According to N12, MgGaAlS3Te in P1 has a calculated bandgap energy of 2.44 eV.
In the lab, unstrained WO3 (phase not stated) shows a band gap of 2.8 eV (indirect, approximate). According to PBEsol, beta-WO3 in Pbcn, orthorhombic (uniaxially strained by -0.5% along [100]) (remark: doubtful: the cells may differ in a second way, such as a distortion that only some of them made, so their differences needn't come from the stated change) has a calculated bandgap energy of 1.29 eV.
Experimentally, Sb2S3 (Pnma) has a band gap of 1.78 eV (298 K, direct). At the HSE06 level, monoclinic Sb2S3 in P2_1/m, monoclinic shows a calculated bandgap energy of 1.45 eV.
According to HSE06, tetragonal NpSb (neptunium antimonide) in P4/mmm, tetragonal (remark: doubtful: it relaxed to a cell whose proportions differ from the given one's by over 8%) has a calculated bandgap energy of 0.00 eV.
According to HSE06, monoclinic Sn2SeTe in Cm, monoclinic (uniaxially strained by -1% along [100]) has a calculated bandgap energy of 0.77 eV.
According to HSE06, rhombohedral KCl3 (potassium chloride) in R-3m, rhombohedral has a calculated bandgap energy of 3.97 eV.
According to HSE06, BaSc2(SeO3)4 in P-1 has a calculated bandgap energy of 5.64 eV.
At the r2SCAN level, tetragonal Cu2AuSbS4 in I-42m, tetragonal shows a calculated bandgap energy of 0.00 eV.
At the HSEsol level, trigonal NaScSe2 (sodium scandium selenide) in P3m1, trigonal (keeping the CuScSe2 lattice) shows a calculated bandgap energy of 2.62 eV.
At the HSE06 level, monoclinic Pu2ICl3 in C2/m, monoclinic shows a calculated bandgap energy of 0.78 eV.
According to HSE06, Ba2CuMgSb2F14 in P-1 has a calculated bandgap energy of 3.85 eV.
According to HSE06, rhombohedral Cs2Ti(BO3)2 in R-3m, rhombohedral has a calculated bandgap energy of 3.67 eV.
Measurements on AgI (P63mc) find a band gap of 2.8 eV (wurtzite, 300 K). According to HISS, wurtzite AgI (r2SCAN+rVV10 optimized structure) has a calculated bandgap energy of 2.96 eV.
At the HSE06 level, monoclinic Y2UPuP4 (yttrium uranium plutonium phosphide) in P2/m, monoclinic shows a calculated bandgap energy of 0.00 eV.
When unstrained Bi2S3 (orthorhombic, Pnma) is measured, the band gap is 1.3 eV. At the HSE06+D3(BJ) level, stibnite-type Bi2S3 (uniaxially strained by -3% along [001]) shows a calculated bandgap energy of 1.93 eV.
At the HSE06 level, AuAlS2 in P42/m shows a calculated bandgap energy of 4.51 eV.
At the r2SCAN level, tetragonal RbLaMo2O8 (rubidium lanthanum molybdenum oxide) in P4/nnc, tetragonal shows a calculated bandgap energy of 4.25 eV.
According to HSE06, CuZn2FeO4 in P-3m1 has a calculated bandgap energy of 1.72 eV.
At the HSE06 level, monoclinic LaAlTe2 (lanthanum aluminum telluride) in Pm, monoclinic shows a calculated bandgap energy of 0.66 eV.
At the HISS level, orthorhombic Mg2Sn2SSe3 in Pmm2, orthorhombic shows a calculated bandgap energy of 1.20 eV.
According to HSE06+D3, Ga2IBr in C2/m has a calculated bandgap energy of 1.26 eV.
At the r2SCANh level, triclinic MnPdO4 (manganese palladium oxide) in P-1, triclinic shows a calculated bandgap energy of 2.21 eV.
At the HSE06 level, monoclinic MgAl6O10 (magnesium aluminum oxide) in Cm, monoclinic shows a calculated bandgap energy of 3.84 eV.
At the r2SCAN level, a (110)-cut slab of Rh-Pt compound RhPt4 (parent-cubic {210} orientation, with a thickness of about 9 Å) shows a calculated bandgap energy of 0.00 eV.
According to HSE06, K2BaYF8 in I-4m2 has a calculated bandgap energy of 0.32 eV.
According to r2SCAN, CsNbO3 in P21/c has a calculated bandgap energy of 4.00 eV.
At the LC-ωPBE level, rhombohedral CsGeCl3 (r2SCAN+rVV10 optimized structure) shows a calculated bandgap energy of 6.98 eV.
At the r2SCAN level, monoclinic Ba-Pt-Bi compound Ba6Pt3Bi in P2_1/m, monoclinic shows a calculated bandgap energy of 0.00 eV.
According to r2SCAN+U+rVV10, monoclinic MnGe2Cl6 in C2/m, monoclinic has a calculated bandgap energy of 3.22 eV.
At the PBEsol+SOC level, GaAlBAs3 in P3m1 (+3% biaxial strain in the (0001) plane) (remark: doubtful: the gap is so narrow that the bands may be crossed or inverted) shows a calculated bandgap energy of 0.05 eV.
According to HSE06, monoclinic Au2GaTe3 (gold gallium telluride) in Cc, monoclinic has a calculated bandgap energy of 0.00 eV.
According to HSE06, tetragonal Rh-Ni-Al compound RhNiAl2 in P4/mmm, tetragonal has a calculated bandgap energy of 0.00 eV.